Simulation summary

According to r2SCAN, Hf₄PtZn₃ (space group Pmm2, no. 25) has an energy of formation of -0.4 eV per atom.
At the r2SCAN level, Pd₃Bi (space group Pmma, no. 51) shows an energy of formation of -0.2 eV per atom.
According to r²SCAN+SOC, ZrIn₂ (space group I4₁/amd, no. 141) (remark: doubtful: it includes the strain energy of another functional's geometry) has an energy of formation of -0.4 eV per atom. Measurements on it find a formation enthalpy of -114.6 kJ/mol, or -0.3959 eV/atom (298 K, drop solution calorimetry in liquid aluminium).
At the r²SCAN+U level, Sr2FeAs2O6 (space group C2/m) shows an energy of formation of -2.1 eV per atom.
At the r2SCAN level, LaFe₂C₂ (space group Fddd, no. 70) shows an energy of formation of 0.0 eV per atom.
According to optB88-vdW, gallium nitride (space group P4₂/mnm, no. 136) (remark: doubtful: it includes the strain energy of another functional's geometry) has an energy of formation of -0.5 eV per atom. Experimentally, GaN (P63mc) has a formation enthalpy of -100 kJ/mol.
At the r2SCAN level, YCrPaO₆ (space group P312, no. 149) shows an energy of formation of -3.2 eV per atom.
At the r2SCAN level, Th2CuAuAl6 (space group P4mm) shows an energy of formation of -0.5 eV per atom.
At the r2SCAN level, TaMn₂FeC (space group P4/mmm, no. 123) shows an energy of formation of 0.0 eV per atom.
According to r²SCAN+rVV10, Sr₂Ca₃As₃ (space group P6₃/mcm, no. 193) has an energy of formation of -1.3 eV per atom.
According to r2SCAN, MgCd₄S₅ (space group I-4, no. 82) has an energy of formation of -1.0 eV per atom.
According to r2SCAN, Y₃Ir₂Sn₃ (space group Cmcm, no. 63) has an energy of formation of -0.9 eV per atom.
At the PBEsol level, Li₂CdGeS₃Te (space group Cm, no. 8) shows an energy of formation of -0.7 eV per atom.
According to r2SCAN, Y₂Ni₃Ga₆ (space group P-62m, no. 189) has an energy of formation of -0.5 eV per atom.
According to r²SCAN+D3(BJ)+SOC, Ti₃Ru (space group Immm, no. 71) has an energy of formation of -0.5 eV per atom.
At the r²SCAN+rVV10 level, CrRh₅ (space group Cmmm, no. 65) (remark: doubtful: it includes the strain energy of another functional's geometry) shows an energy of formation of -0.1 eV per atom.
At the r2SCAN level, Zr₃Se₄ (space group Cmmm, no. 65) shows an energy of formation of -1.5 eV per atom.
According to r²SCAN+U, AlW₃O₈ (space group P-1, no. 2) has an energy of formation of -2.3 eV per atom.
At the r2SCAN level, Al₂Sn₂O₅ (space group P2/c, no. 13) shows an energy of formation of -2.4 eV per atom.
At the r2SCAN level, Mn₂CoGe (space group P4/nmm, no. 129) shows an energy of formation of -0.2 eV per atom.
According to PBEsol, BaNiSi (space group Cmce) has an energy of formation of -0.5 eV per atom.
At the r²SCAN+rVV10 level, KSrPmCl₆ (space group P-31c, no. 163) shows an energy of formation of -2.7 eV per atom.
According to r²SCAN+rVV10, RbCdSnCl₅ (space group C2/c, no. 15) has an energy of formation of -1.5 eV per atom.
At the r2SCAN level, K₃Mg₂₀In₁₄ (space group Pm-3m, no. 221) shows an energy of formation of -0.2 eV per atom.
At the r²SCAN+rVV10 level, Na₆At₅Cl (space group C2/m, no. 12) shows an energy of formation of -1.4 eV per atom.
At the SevenNet-l3i5 (machine-learned potential) level, CuGaSTe (space group I2₁2₁2₁, no. 24) shows an energy of formation of -0.4 eV per atom.
At the r2SCAN level, Y₃Pt₈In (space group R3m, no. 160) shows an energy of formation of -1.0 eV per atom.
At the revTPSS level, Cu₂In₄SbPTe₄ (space group C222, no. 21) (remark: doubtful: it includes the strain energy of another functional's geometry) shows an energy of formation of -0.1 eV per atom.
According to r2SCAN, FePt₅Ga₂ (space group Cmmm, no. 65) has an energy of formation of -0.5 eV per atom.
At the r2SCAN level, Na₁₀CaSi₁₂ (space group I-43m, no. 217) shows an energy of formation of -0.1 eV per atom.
At the r2SCAN level, RbNaSeO₄ (space group P6₃, no. 173) shows an energy of formation of -1.5 eV per atom.
According to OFR2, FeNi₂HgN (space group P4/mmm, no. 123) has an energy of formation of -0.1 eV per atom.